{"compound": "monoclinic Mg2ZrS2O2", "space_group": "No. 8", "method": "HSE", "calculated band gap E_g [eV]": 3.38}
{"compound": "Sc6P2O", "space_group": "P21/c", "method": "r²SCAN", "real dielectric function ε_1(633 nm)": -0.03, "ε″(633 nm)": 12}
{"compound": "SrNb2O6", "space_group": "P21/c", "method": "G0W0 with spin-orbit coupling", "calculated band gap E_g [eV]": 5.00, "measured": "band gap = 4.18 eV (powder, UV-vis diffuse reflectance absorption edge)"}
{"compound": "monoclinic Ag3SnP7", "space_group": "No. 11", "method": "HSE06 + SOC", "S (undoped, 600 K) [μV K⁻¹]": -209, "S (undoped, 900 K) [μV K⁻¹]": -127}
{"compound": "DyNi9In2", "space_group": "P4/mbm", "method": "r²SCAN", "number of 5p electrons per indium atom in filled states": 2.5, "mean energy of the filled indium 5p states measured from the Fermi level [eV]": -4.00}
{"compound": "LaScO2S", "space_group": "P4mm", "method": "r²SCAN", "static dielectric constant": 13.5}
{"compound": "CuZn on BP(001)", "method": "r²SCAN", "interfacial energy [J/m^2]": 1.30}
{"compound": "Ag2Pd14Te9", "space_group": "I4/m", "method": "r²SCAN", "Ag 4d projected DOS at the Fermi level (states/eV per Ag atom)": 0.046, "Pd 4d projected DOS at the Fermi level (states/eV per Pd atom)": 0.29, "Te 5s projected DOS at the Fermi level (states/eV per Te atom)": 0.034, "Te 5p projected DOS at the Fermi level (states/eV per Te atom)": 0.41}
{"compound": "hexagonal Nb4AlC2S", "space_group": "No. 187", "method": "r²SCAN", "Nb 4d projected DOS at the Fermi level (states/eV per Nb atom)": 0.46, "Al 3p projected DOS at the Fermi level (states/eV per Al atom)": 0.11, "C 2p projected DOS at the Fermi level (states/eV per C atom)": 0.060, "S 3p projected DOS at the Fermi level (states/eV per S atom)": 0.087}
{"compound": "ilmenite NiTiO3", "space_group": "R-3", "system": "Nb substituting for Ti, 1 in 8", "method": "PBEsol+DMFT", "remark": "not the ground state", "long-time d-shell moment in the paramagnet (maximum over sites) [Bohr magnetons]": 1.867, "max. d-shell μ_inst [Bohr magnetons]": 1.906}
{"compound": "cubic Eu3Fe5O12", "space_group": "No. 230", "method": "LDA", "elastic stiffness coefficient c33 [GPa]": 222, "elastic stiffness coefficient c44 [GPa]": 60.0, "elastic stiffness coefficient c66 [GPa]": 60.0, "measured": "C44 = 76.2 GPa (garnet, single crystal, 300 K)"}
{"compound": "triclinic AsTeSe2", "space_group": "No. 1", "method": "HSE06 + SOC", "undoped Seebeck coefficient along the best-conducting direction at 900 K [μV K⁻¹]": -587, "S (undoped, second-best conducting axis, 900 K) [μV K⁻¹]": 380, "thermopower S at 900 K (undoped, direction of third-highest electrical conductivity) [μV K⁻¹]": 264}
{"compound": "Hf3TiSe7Te", "space_group": "P3m1", "method": "r2SCAN+rVV10", "electronic DOS in a window of about ±0.4 eV centered on the Fermi energy [states/eV per atom]": 0.193}
{"compound": "rhombohedral Ir2AuSi4", "space_group": "No. 166", "method": "r²SCAN", "reflectance dip wavelength [nm]": 540, "reflectivity at the bottom of the spectral dip [%]": 43}
{"compound": "monoclinic Lu5Co4Si14", "space_group": "No. 14", "method": "r²SCAN", "magnetic moment per atom [μB/atom]": 0.05}
{"compound": "tetragonal AgHg2InSe4", "space_group": "No. 121", "method": "vdW-DF3-opt2", "calculated HOMO-LUMO energy gap ΔE_HL [eV]": 0.000}
{"compound": "monoclinic BaAs2S4", "space_group": "No. 9", "method": "r2SCAN+rVV10", "mean Bader effective charge Q_B of Ba [e]": 1.55, "mean Bader effective charge Q_B of As [e]": 0.86, "mean Bader effective charge Q_B of S [e]": -0.81}
{"compound": "monoclinic C6H4N2O", "space_group": "No. 14", "system": "P = 0.5 GPa", "method": "B1WC", "calculated band gap E_g [eV]": 3.56}
{"compound": "orthorhombic Sr3Ni2Zn9", "space_group": "No. 71", "method": "r²SCAN", "ħω_p (intraband, unscreened) [eV]": 4.09, "minimum unscreened plasma energy over polarizations [eV]": 3.43, "lowest plasmon energy [eV]": 11.08, "negative of the ratio of the real to the imaginary part of the permittivity at 633 nm": 0.51, "solar absorptance of an opaque sample [%]": 32, "visible light transmittance of a 10 nm film [%]": 31}
{"compound": "La7RuBr12", "space_group": "R-3", "method": "r2SCAN+rVV10", "formation energy relative to the convex hull [meV per atom]": 28, "atomization energy per atom [eV atom⁻¹]": 4.61, "density ρ [g/cc]": 4.87}
{"compound": "tetragonal CuInSe2 (110) on top of rhombohedral NaTmS2 (10-14)", "method": "r2SCAN+rVV10 with HSE06 band edges", "remark": "4f levels left out", "E_v(CuInSe2) - E_v(NaTmS2) [eV]": 1.39, "E_c(CuInSe2) - E_c(NaTmS2) [eV]": -1.03}
{"compound": "hexagonal Sc3Mg3CuGe2", "space_group": "No. 189", "method": "r²SCAN", "mean Bader effective charge Q_B of Sc [e]": 1.47, "mean Bader effective charge Q_B of Mg [e]": 1.46, "mean Bader effective charge Q_B of Cu [e]": -3.49, "mean Bader effective charge Q_B of Ge [e]": -2.65}
{"compound": "rhombohedral Sc4HfN4", "space_group": "No. 166", "method": "r²SCAN", "modulus of rigidity (G) [GPa]": 97, "modulus of elasticity [GPa]": 242}
{"compound": "spinel CuRh2S4", "space_group": "Fd-3m", "method": "r²SCAN", "calculated band gap E_g [eV]": 0.00, "measured": "band gap = 0 eV (a metal, no gap)"}